Computed values

When Li2TiCl6 (space group C2/m) is calculated with HSE, the calculated least direct gap is 3.48 eV.
When PtScZn (space group Cmcm) is calculated with r²SCAN, the density is 9.88 g/cm³, the cohesive energy is 4.74 eV/atom and the states at Fermi level is 0.44 per eV per atom.
We ran HSE on O5V2 (space group Cmcm) and found that its calculated least direct gap is 1.92 eV. Experiment gives O5V2 (Pmmn) a smallest direct gap of 2.3 eV (powder, diffuse reflectance).
We ran GGA-PBE on Ir2O6Sr (space group P2_1/m) and found that its formation energy is -1.24 eV/atom.
When Rb4I3F (space group Pm-3m) is calculated with PET-OMAD-S (machine-learned potential) (remark: doubtful: the cell and its end members may not have kept one structure), the energy of mixing from RbI and RbF in the Fm-3m structure is 137.9 meV/atom.
When BaSbO3 (space group R-3) is calculated with r²SCAN, the magnetic moment is 0.00 μB/atom.
When MoNa2O4 (space group Pc) is calculated with r²SCAN, the density is 2.63 g/cm³ and the cohesive energy is 4.90 eV/atom. In the lab, MoNa2O4 (Fd-3m) shows a density of 3.5 g/cm³.
When AlCuGa (space group F-43m) is calculated with r²SCAN with the coupling to phonons, the Sommerfeld coefficient γ in r2SCAN is 2.35 mJ/(mol K²).
We ran optB86b-vdW on Ti5Nb2NiSi8 (space group Pm) (+2% biaxial strain in the (001) plane, other dimensions held) and found that its calculated band gap is 0.00 eV.
When NiFeSnS4 (space group P2/m) is calculated with r²SCAN, the magnetic moment is 0.00 μB/atom.
We ran r²SCAN on GaAs with 5% GaP, doped with 10^17 cm⁻³ Zn, grown at 750 °C with anion share 0 and found that its log10 of the holes per cm³ is 17.15, its log10 of the solubility per cm³ is 19.72 and its supersaturation is -0.874 eV.
When NaS2Y (space group R-3m) is calculated with GGA-PBEsol, the elastic constant C33 is 68.95 GPa, the elastic constant C44 is 26.67 GPa, the Poisson's ratio (Hill average) is 0.232, the longitudinal speed of sound in a polycrystal is 5.250 km/s, the transverse speed of sound in a polycrystal is 3.101 km/s and the elastic Debye temperature is 364.6 K.
We ran GGA-PBEsol on Co2RuSi6 (space group P-3m1) and found that its calculated band gap is 0.00 eV.
When F6K2Pd (space group Fm-3m) is calculated with GGA-PBEsol, the static dielectric constant is 6.7.
When AlAs3In2 (space group P3m1) is calculated with PET-OMAD-S (machine-learned potential), the bulk modulus is 57 GPa.
We ran r²SCAN on Cr2F5 (space group P-1) and found that its magnetic moment is 1.00 μB/atom.
When TiAlN2 (space group P-4m2) is calculated with MACE-MPA-0 (machine-learned potential), the shear modulus (Hill average) is 75.52 GPa, the Young's modulus (Hill average) is 199.2 GPa, the elastic constant C11 is 308.9 GPa, the elastic constant C12 is 124.5 GPa, the elastic constant C13 is 142.1 GPa and the elastic constant C33 is 225.1 GPa. In experiments on Ti0.5Al0.5N (alloy), the Young's modulus is 450 GPa (film, sputtered coating, approximate value, residual stress -1.5 GPa).
We ran PBE0 on AlF6Tl3 (space group C2/m) and found that its magnetic moment is 0.00 μB/atom.
When C2N2S3Zr (space group P-1) is calculated with r²SCAN+rVV10, the static dielectric constant is 14.9.
When Pd2PtH2 (space group Imm2) is calculated with r²SCAN, the magnetic moment is 0.00 μB/atom.
When Cu3Ga4LaO12 (space group C2/m) (double counting: fixed, kelvin: 600) is calculated with PBEsol+DMFT at 600 K with a fixed double counting, paramagnetic, the mass enhancement by DMFT is 2.2, the electronic heat capacity coefficient γ by DMFT, per formula unit is 43.0 mJ/(mol K²), the paramagnet's largest lasting local moment along one axis by DMFT is 0.6 μB and the largest instantaneous local moment along one axis by DMFT is 1.01 μB.
When BPt9 (space group P-31m) is calculated with r²SCAN, the density is 20.01 g/cm³, the energy above competing phases is 31 meV/atom, the cohesive energy is 5.79 eV/atom and the states at Fermi level is 1.15 per eV per atom.
We ran r²SCAN+rVV10 on Ag2KPS4 (space group I-42m) and found that its density-of-states mass of the electrons is 0.26 mₑ, its electron mass in the lightest direction is 0.24 mₑ, its electron mass in the heaviest direction is 0.34 mₑ, its electrons' distance to the next band at their edge is 1.86 eV, its density-of-states mass of the holes is 0.53 mₑ and its hole mass in the lightest direction is 0.52 mₑ.
When Al10Si2W3 (space group Cm) is calculated with GGA-PBE, the magnetic moment is 0.00 μB/atom.
We ran r²SCAN on MnPZr (space group Pnma) (remark: the magnetic order is undecided) and found that its magnetic moment is 0.70 μB/atom. In experiments on it, the saturation moment per atom is 0.6 μB (orthorhombic TiNiSi-type, 2 K, magnetometry).
When Ba6GeNiSn (space group Immm) is calculated with GGA-PBE, the density is 4.82 g/cm³, the energy above competing phases is 72 meV/atom, the cohesive energy is 2.86 eV/atom and the states at Fermi level is 0.85 per eV per atom.
When LaPbSbTe4 (space group P2/m) is calculated with r²SCAN, the formation energy is -0.76 eV/atom.
We ran r²SCAN on BeF4Sr (space group Pnma) and found that its calculated band gap is 8.54 eV.
When P2Rh2Si (space group P6_3/mmc) (element: Rh) is calculated with r²SCAN, with a core hole, the mean Rh 3d5/2 binding energy with a core hole is 307.77 eV and the range of the Rh 3d5/2 binding energies over the sites is 0.00 eV.
We ran r²SCAN on β-O5PV (temperature: 300) and found that its lattice thermal conductivity in its best direction at 300 K by the Boltzmann equation in r2SCAN is 8.07 W/(m K), its mean lattice thermal conductivity with one isotope of each element at 300 K by the Boltzmann equation in r2SCAN is 5.01 W/(m K), its share of the heat-carrying phonons' scattering that is by four-phonon collisions at 300 K by the Boltzmann equation in r2SCAN is 11 % and its free path beyond which half of the heat is carried at 300 K by the Boltzmann equation in r2SCAN is 16.7 nm.
When Hf3Ni2Sc (space group Fmm2) is calculated with r²SCAN, the formation energy is -0.27 eV/atom.
We ran an optimally tuned hybrid with spin-orbit coupling on BiBr3O3Sr3 (space group R3m) and found that its calculated band gap is 6.58 eV.